DFT results

At the diffusion Monte Carlo on cohesion (with LDA's fixed nodes) level, wurtzite AlN (P63mc) shows a cohesive energy by diffusion Monte Carlo of 5.81 eV per atom. In experiments on it, the cohesive energy is 5.85 eV per atom (with the zero-point energy taken out). At the diffusion Monte Carlo on cohesion (with LDA's fixed nodes) level, CaBeAsF (P4/nmm, tetragonal) shows a cohesive energy by diffusion Monte Carlo of 4.29 eV per atom.